DFT results

compound	symmetry	case	experiment	method	remark	result
orthorhombic GaLa3O6	No. 36	-	-	r2SCAN	-	electron effective mass 0.72 m_0
CsGdCdS3	Cmcm	-	-	r²SCAN+rVV10	-	Néel temperature 3.4 K; magnetic ordering temperature in the mean-field approximation 8.8 K; paramagnetic Curie temperature θp -9.1 K; spin-wave bandwidth 0.65 meV; spin-wave velocity vsw (maximum) 0.33 km/s
B2S2O9	C2	at 300 K	-	r²SCAN+rVV10	-	lattice thermal conductivity (κl) along [100] 17 W/mK; κL,b 16 W/mK; lattice thermal conductivity κl in the c direction 2.8 W/mK
rhombohedral IrKSe2	No. 166	-	-	GAM	-	lowest q = 0 optical phonon frequency ν_opt (minus sign if imaginary) 89.03 cm^-1
monoclinic AsCd2Ge2P3	No. 5	-	-	Boltzmann equation in r²SCAN	-	relative coherence contribution to the lattice thermal conductivity at 300 K (BTE, r2SCAN) 0.51 %; ratio of maximum to minimum directional lattice thermal conductivity at 300 K from the Boltzmann transport equation with the r2SCAN functional 1.14; lowest principal lattice thermal conductivity at 300 K from the phonon Boltzmann equation with r2SCAN force constants 9.85 W/mK; mean phonon Γ/ω at 300 K (r2SCAN BTE) 0.83 %; Tr(κL)/3 at 300 K from DFT (r2SCAN) and the Boltzmann transport equation 10.52 W/mK
hexagonal CoGe2In3Y3	No. 189	-	-	r2SCAN	-	Ge quadrupolar coupling constant CQ (absolute value) 45.4 MHz; highest-frequency Ge NQR line 7.56 MHz
rhombohedral PrRbSe2	No. 166	-	-	r²SCAN+rVV10	-	G 23.1 GPa; Young's modulus 57.7 GPa; negative ratio of transverse to axial strain 0.25; D_calc 4.87 g/cm^3; bulk modulus −V(∂P/∂V) 37.8 GPa; Ranganathan–Ostoja-Starzewski anisotropy index 0.74
amorphous As25Te15Se60	-	-	-	r²SCAN+rVV10	a learned potential made the glass	material density 4.67 g/cm^3
Pd8AgGe2	Immm	-	-	r2SCAN	-	occupation n_4p per Ge atom 2.6; Ge 4p-band center vs. EF (occupied states) -4.29 eV
triclinic C14H12O3	No. 2	-	-	HSE06	-	computed Eg^dir 3.93 eV; computed fundamental gap including spin–orbit effects 3.90 eV
tetragonal In2Pd3Ti	No. 123	-	-	r2SCAN	-	main component Vzz of the EFG tensor at Ti 1.54 ×10²¹ V/m²; titanium electric field gradient (EFG) asymmetry parameter 0.00; Ti quadrupolar coupling constant CQ (absolute value) 9.17 MHz; highest-frequency Ti NQR line 1.97 MHz; main component Vzz of the EFG tensor at In -6.67 ×10²¹ V/m²; indium electric field gradient (EFG) asymmetry parameter 0.00
tetragonal Co2GaIn	No. 123	-	-	r2SCAN	-	volume 13.5 Å^3/atom
orthorhombic B3CsO5	No. 19	CB electrons	-	HSE06+SOC	-	(S²σ/τ)_max at T = 300 K 3.0 ×10¹⁰ W/(m K² s); (S²σ/τ)_max at T = 600 K 8.4 ×10¹⁰ W/(m K² s); (S²σ/τ)_max at T = 900 K 15 ×10¹⁰ W/(m K² s)
La3RuI3	P21/m	electrons	-	HSE06+SOC	-	thermopower at 300 K for a doping level of 1e+18 cm⁻³ 21 uV/K; thermopower at 300 K for a doping level of 1e+19 cm⁻³ -176 uV/K; thermopower at 300 K for a doping level of 1e+20 cm⁻³ -192 uV/K; thermopower at 300 K for a doping level of 1e+21 cm⁻³ -40 uV/K
monoclinic HNa2O3P	No. 14	-	-	r2SCAN	-	K/G 1.67; longitudinal wave velocity 5.13 km/s; transverse acoustic velocity 2.96 km/s; vm 3.29 km/s; θ_Debye 428 K; minimum lattice thermal conductivity 1.2 W/mK
cubic O2Si	No. 217	-	O2Si (quartz, P3121): refractive index = 1.553 (at 589.3 nm, 293 K)	r2SCAN	-	NLO coefficient d_powder 0.20 pm/V; largest nonlinear optical coefficient d with fundamental and second harmonic polarised in the same direction 0.27 pm/V; real part of the refractive index 1.372; Miller δ 0.286 pm/V
rhombohedral B2W	No. 166	-	-	r2SCAN	metallic, and in good metals electrons carry most of the heat	K/G 1.25; longitudinal wave velocity 7.47 km/s; transverse acoustic velocity 4.65 km/s; vm 5.12 km/s; θ_Debye 719 K; minimum lattice thermal conductivity 2.1 W/mK
monoclinic BS2	No. 14	-	-	r²SCAN+rVV10	-	electron effective mass along [010] 0.72 m_0; effective electron mass at 8° to the a* axis 2.0 m_0; electron effective mass me* at 8° from c 3.5 m_0
tetragonal AgAlTi2	No. 123	-	-	r2SCAN	-	occupation n_3d per Ti atom 3.0; Ti 3d-band center vs. EF (occupied states) -1.52 eV; occupation n_4d per Ag atom 9.7; Ag 4d-band center vs. EF (occupied states) -5.30 eV; occupation n_3p per Al atom 2.5; Al 3p-band center vs. EF (occupied states) -3.09 eV
orthorhombic BeO3Zn2	No. 44	-	-	r2SCAN	signs depend on the cell's orientation	piezoelectric stress coefficient e15 -0.55 C m⁻²; piezoelectric stress coefficient e24 0.78 C m⁻²; piezoelectric stress coefficient e31 -0.45 C m⁻²; piezoelectric stress coefficient e32 0.62 C m⁻²; piezoelectric stress coefficient e33 -0.11 C m⁻²
Cu2CdSiS4	I-42m	(110) surface, slab: large	-	the study of adsorption in HSE06 (starting from r²SCAN's structures)	at this coverage	adsorption energy E_ads of H at the HSE06 level 0.66 eV
Pb10O4(BO3)3I3	Cc	-	volume = 19.82 Å³/atom (100 K, diffraction)	r2SCAN	-	volume 20.6 Å^3/atom
triclinic O39Sr16V12	No. 1	-	-	r²SCAN+U	-	m*_DOS (electrons) 0.99 m_0; effective density of states in the conduction band at 300 K 2.5e+19 cm^-3; spacing of the two lowest conduction bands in the spin channel of the CBM 0.36 eV; energy separation to the opposite-spin conduction band minimum 0.32 eV; effective mass of a hole (m*h) 2.3 m_0; valence band DOS mass 5.1 m_0
tetragonal Cd4SSeTe2	No. 121	missing tellurium atom (VTe)	-	r²SCAN+rVV10 with HSE06 band edges	further charges may be stable	E(2+/0) - E_VBM 0.73 eV; E_CBM - E(2+/0) 0.65 eV
orthorhombic Cu2MgSr2	No. 71	-	-	r2SCAN	-	log-log slope of magnetic moment versus volume 0.15; bulk modulus −V(∂P/∂V) 33.2 GPa
monoclinic F3MoO	No. 8	-	-	GW (G0W0@r²SCAN)	-	quasiparticle residue at the top of the valence band 0.67; Z_CBM 0.67
tetragonal GeHfO4	No. 141	-	-	r2SCAN	without LO-TO splitting	maximum zone-center phonon frequency (no LO-TO splitting) 921 cm^-1
GaAl2Sb3	Cc	-	-	r²SCAN+rVV10	-	effective electron mass at 21° to the a* axis 0.22 m_0; electron effective mass me* at 21° from c 0.31 m_0; electron effective mass along [010] 0.31 m_0
monoclinic IrPt6Zn	No. 12	-	-	r2SCAN	-	G 79.5 GPa; Young's modulus 217 GPa; negative ratio of transverse to axial strain 0.36; D_calc 19.8 g/cm^3; bulk modulus −V(∂P/∂V) 261 GPa; Ranganathan–Ostoja-Starzewski anisotropy index 0.30
trigonal AsB2La3Rh9	No. 164	-	-	r2SCAN	-	Fermi-level density of states 0.40 per eV per atom
triclinic CuIr2Ni2	No. 2	-	-	r2SCAN	-	Fermi-level density of states 1.00 per eV per atom
rhombohedral CdSeTe3Zn3	No. 160	-	-	PBEsol	-	bulk modulus 50 GPa